{"compound": "CaSnO3", "space_group": "Imma, No. 74", "system": "holes", "method": "r2SCAN+SOC", "highest power factor over relaxation time (300 K) [×10¹⁰ W/(m K² s)]": 18, "highest power factor over relaxation time (600 K) [×10¹⁰ W/(m K² s)]": 36, "highest power factor over relaxation time (900 K) [×10¹⁰ W/(m K² s)]": 42}
{"compound": "ordered SrTe0.2Se0.8", "space_group": "I4/m, No. 87", "system": "at T = 300 K", "method": "r2SCAN+rVV10", "frequency below which heat is carried (50%) [cm-1]": 59, "frequency below which heat is carried (90%) [cm-1]": 105}
{"compound": "Cd3MgSe2S2", "space_group": "R3m", "system": "4 + 4 superlattice", "method": "DFT (PBEsol)", "electron effective mass [m_e]": 0.11}
{"compound": "Ca11AlP9", "space_group": "Iba2", "method": "r2SCAN meta-GGA", "field gradient Vzz (Al) [×10²¹ V/m²]": -0.88, "field gradient's asymmetry (Al)": 0.65, "quadrupole coupling size (Al) [MHz]": 3.12, "highest NQR line (Al) [MHz]": 0.875}
{"compound": "Ni2CuAl3", "space_group": "P2/m, No. 10", "method": "MS1", "volume [Å³/atom]": 12.1}
{"compound": "InAl6P6As", "space_group": "R3m", "method": "HSE06 hybrid DFT", "remark": "without LO-TO splitting", "highest zone-center phonon [cm-1]": 487}
{"compound": "α-MnMoO4", "measured": "refractive index = 2.11 (mean index, strongly birefringent)", "method": "r2SCAN+U with independent particles and r2SCAN+U's gap, at long wavelengths", "long-wave birefringence by independent particles": 0.037, "long-wave refractive index by independent particles": 2.15}
{"compound": "Ba2SrO3", "space_group": "Immm, No. 71", "system": "Ba-on-Sr antisite (Ba_Sr)", "method": "r2SCAN with HSE06 band edges", "transition level below conduction band (+1/0) [eV]": 3.49}
{"compound": "Cd2SnGeN4", "space_group": "I-42m, No. 121", "method": "r2SCAN+rVV10", "density [g/cm³]": 6.95, "energy above competing phases [meV/atom]": 109, "cohesive energy [eV/atom]": 3.66}
{"compound": "hcp Ti", "system": "+1.5% biaxial strain parallel to (10-10)", "measured": "unstrained Ti (P63/mmc): plasma energy = 2.52 eV (Drude fit by eye to infrared optical constants)", "method": "r2SCAN meta-GGA", "density of states within about 0.2 eV of the Fermi level [states/eV per atom]": 0.982, "mean Fermi velocity [10⁵ m/s]": 2.981, "Drude plasma energy (mean over directions) [eV]": 3.797, "resistivity times mean free path, ρλ (mean over directions) [10⁻¹⁶ Ω m²]": 12.25, "energy relative to the unstrained cell [meV/atom]": 4.935, "mean in-plane stress, positive in tension [GPa]": 2.920}
{"compound": "Mg3AlSb3", "space_group": "Pnma, No. 62", "method": "r2SCAN meta-GGA", "energy above hull [meV/atom]": 104, "cohesive energy [eV/atom]": 2.68, "density [g/cm³]": 4.42, "formation energy with spin-orbit coupling [eV/atom]": -0.342}
{"compound": "Zr4NbTe4", "space_group": "I4/m, No. 87", "method": "r2SCAN meta-GGA", "quadrupole coupling size (Nb) [MHz]": 80.8, "highest NQR line (Nb) [MHz]": 13.5, "field gradient Vzz (Te) [×10²¹ V/m²]": 11.2, "field gradient's asymmetry (Te)": 0.02}
{"compound": "SrNi6Ge4", "space_group": "P-6m2", "method": "r2SCAN meta-GGA", "absorption of a small sphere in water (400 to 700 nm) [μm²/μm³]": 19, "absorption of a small sphere in water (700 to 1350 nm) [μm²/μm³]": 6.2}
{"compound": "Al4SnSe7", "space_group": "Pc, No. 7", "system": "Se-on-Sn antisite (Se_Sn), optimal growth conditions for forming the defect", "method": "r2SCAN+rVV10 with HSE06 band edges", "formation energy with Fermi level in mid gap [eV]": 1.57}
{"compound": "La2MgCu2", "space_group": "P4/mbm, No. 127", "method": "r2SCAN meta-GGA", "states at the Fermi level [per eV per atom]": 0.92}
{"compound": "Cs2HfI5Cl", "space_group": "I4mm, No. 107", "method": "r2SCAN+rVV10", "calculated band gap [eV]": 2.37}
{"compound": "BaCuZnGa", "space_group": "R3m", "method": "r2SCAN meta-GGA", "wavelength (dip in reflectance) [nm]": 420, "reflectance (dip in reflectance) [%]": 33}
{"compound": "Rb3K2TlF6", "space_group": "C2/m, No. 12", "method": "r2SCAN meta-GGA", "bulk over shear modulus": 2.22, "longitudinal sound speed [km/s]": 3.52, "transverse sound speed [km/s]": 1.87, "mean sound speed [km/s]": 2.08, "Debye temperature [K]": 225, "minimum lattice thermal conductivity [W/(m K)]": 0.53}
{"compound": "YCuS2 (100)/copper antimony disulfide (001)", "method": "r2SCAN+rVV10", "work of separation [J/m²]": 0.83, "shortest distance across [Å]": 2.29, "interface dipole [eV]": 0.02}
{"compound": "TmSnGe", "space_group": "Cmcm, No. 63", "method": "r2SCAN meta-GGA", "bulk modulus [GPa]": 74}
{"compound": "Hg(AsF6)F", "space_group": "P21/c, No. 14", "method": "r2SCAN+rVV10", "calculated least direct gap [eV]": 3.28, "calculated band gap with spin-orbit coupling [eV]": 3.03}
{"compound": "Pd2Au2Zn5", "space_group": "P-1, No. 2", "method": "r2SCAN meta-GGA", "states at the Fermi level [per eV per atom]": 0.26}
{"compound": "K2ZnBr4", "space_group": "P21", "method": "r2SCAN and r2SCAN+rVV10", "remark": "signs depend on the cell's orientation", "Pockels coefficient (r61) [pm/V]": -0.12, "Pockels coefficient (r41) [pm/V]": 0.04}
{"compound": "SrAlH5", "space_group": "P212121, No. 19", "method": "r2SCAN+rVV10", "bulk modulus [GPa]": 44}
{"compound": "HfSSe on HfS3", "method": "HSE06 with r2SCAN's spin-orbit shift", "calculated lower sheet's gap [eV]": 1.94, "calculated upper sheet's gap [eV]": 1.41}
{"compound": "Sc2Si3", "space_group": "Fdd2, No. 43", "method": "r2SCAN with the coupling to phonons", "Sommerfeld coefficient γ in r2SCAN, with any correction for spin-orbit coupling [mJ/(mol K²)]": 5.14}
{"compound": "TlAg2ICl2", "space_group": "P21/m, No. 11", "method": "r2SCAN+rVV10", "volume [Å³/atom]": 27.9}
{"compound": "InGaZnO4", "space_group": "P2/m", "system": "Sn on In's site next to a vacancy of Ga, an ordered alloy", "method": "PBE0", "remark": "Sn_In–v_Ga(+2) can rearrange into a lower defect; the host may rearrange around Sn_In–v_Ga(+2); the host may rearrange around Sn_In–v_Ga(+1)", "transition level above valence band (+2/+1) [eV]": 0.81}
{"compound": "ZrFe4Si2", "space_group": "Pnnm, No. 58", "method": "r2SCAN meta-GGA", "elastic constant (C44) [GPa]": 68.5, "elastic constant (C55) [GPa]": 124, "elastic constant (C66) [GPa]": 82.1}
{"compound": "AgHfSi2O7", "space_group": "C2, No. 5", "method": "r2SCAN meta-GGA", "largest spin moment within a sphere [μB]": 0.48}
{"compound": "CaPdCuGa", "space_group": "R3m, No. 160", "method": "r2SCAN meta-GGA", "plasma frequency [eV]": 6.42, "rms Fermi velocity [×10⁵ m/s]": 8.30, "resistivity times mean free path [×10⁻¹⁶ Ω m²]": 10.8, "lowest plasma frequency [eV]": 3.86, "highest plasma frequency [eV]": 7.37, "resistivity times mean free path along best axis [×10⁻¹⁶ Ω m²]": 8.48}
{"compound": "Ba3Ga2O6", "space_group": "Cmc21, No. 36", "system": "spin polarization neglected", "method": "r2SCAN meta-GGA", "density [g/cm³]": 5.83, "cohesive energy [eV/atom]": 5.21}